Within r2SCAN, harmonic, hR24-WB3 (space group R-3m) is found to have a r²SCAN-calculated S_vib at 298 K of 46.8 J/(mol K), a largest vibrational wavenumber at the Brillouin-zone centre (r2SCAN, LO shift omitted) of 976 cm⁻¹, a largest-magnitude imaginary frequency in the r2SCAN phonon spectrum (shown as negative, 0 if none) of 0 cm⁻¹, a minimum optical phonon frequency at q = 0 (r2SCAN, imaginary given as negative) of 192 cm⁻¹, an average phonon frequency ⟨ω⟩ calculated with r2SCAN of 555 cm⁻¹ and a zero-point energy (r2SCAN) of 103.2 meV/atom.

In experiments on Cu2ZnSnS4 (I-4), the highest zone-centre phonon is 352 cm⁻¹ (single crystal, polarised Raman scattering). Within r2SCAN, harmonic, Cu2ZnSnS4 (space group I-42m) is found to have a r²SCAN-calculated S_vib at 298 K of 253.6 J/(mol K), a largest vibrational wavenumber at the Brillouin-zone centre (r2SCAN, LO shift omitted) of 349 cm⁻¹, a largest-magnitude imaginary frequency in the r2SCAN phonon spectrum (shown as negative, 0 if none) of 0 cm⁻¹, a minimum optical phonon frequency at q = 0 (r2SCAN, imaginary given as negative) of 75 cm⁻¹, an average phonon frequency ⟨ω⟩ calculated with r2SCAN of 198 cm⁻¹ and a zero-point energy (r2SCAN) of 36.8 meV/atom.

Within r2SCAN, harmonic, Heusler Co₂NbAl is found to have a r²SCAN-calculated S_vib at 298 K of 101.2 J/(mol K), a largest vibrational wavenumber at the Brillouin-zone centre (r2SCAN, LO shift omitted) of 324 cm⁻¹, a largest-magnitude imaginary frequency in the r2SCAN phonon spectrum (shown as negative, 0 if none) of 0 cm⁻¹, a minimum optical phonon frequency at q = 0 (r2SCAN, imaginary given as negative) of 224 cm⁻¹, an average phonon frequency ⟨ω⟩ calculated with r2SCAN of 227 cm⁻¹ and a zero-point energy (r2SCAN) of 42.2 meV/atom.

PtGaO4 (space group I41md) was studied in r2SCAN, harmonic, where its r²SCAN-calculated S_vib at 298 K equals 99.6 J/(mol K), its largest vibrational wavenumber at the Brillouin-zone centre (r2SCAN, LO shift omitted) equals 752 cm⁻¹, its largest-magnitude imaginary frequency in the r2SCAN phonon spectrum (shown as negative, 0 if none) equals 0 cm⁻¹, its minimum optical phonon frequency at q = 0 (r2SCAN, imaginary given as negative) equals 118 cm⁻¹, its average phonon frequency ⟨ω⟩ calculated with r2SCAN equals 405 cm⁻¹ and its zero-point energy (r2SCAN) equals 75.4 meV/atom.